Formula & Space group & System & measured & Method & Linear specific heat coefficient γ [mJ/(mol K²)] \\
\hline
Ca$_2$Ni$_6$SnC & R$\bar{3}$m & under biaxial strain of +1.2% in the (0001) plane & - & PBEsol+DMFT & 19.41 \\
TaNiCu & P$\bar{6}$m2 & - & - & PBEsol+DMFT & 5.601 \\
NbZrAl$_4$ & F$\bar{4}$3m & - & - & PBEsol+DMFT & 5.160 \\
Zr6CuAs2 & - & (10-10) film, about 13 Å thick (on the ordered crystal's own axes), with Nb for the outermost Zr & - & PBEsol+DMFT & 37.143 \\
LaNiSn & P6$_3$/mmc & - & LaNiSn (Pnma): Sommerfeld coefficient = 11.4 mJ/(mol K²) (at low temperatures, from the heat capacity) & PBEsol+DMFT & 9.063 \\
Ni$_7$Al & I4/mmm & - & - & PBEsol+DMFT & 80.80 \\
V$_2$PtS$_2$Se$_4$ & P3m1 & - & - & PBEsol+DMFT & 56.664 \\
RuW$_3$CN$_3$ & Amm2 & - & - & PBEsol+DMFT & 8.008 \\
Ru$_3$Al$_2$Si & P2/m & - & - & PBEsol+DMFT & 9.438 \\
Ru$_2$CoSn & F$\bar{4}$3m & - & - & PBEsol+DMFT & 112.00 \\
Hf$_2$VSi$_2$Ge & Cmmm & - & - & PBEsol+DMFT & 11.352 \\
A15 Mo$_3$Al & - & - & - & PBEsol+DMFT & 4.452 \\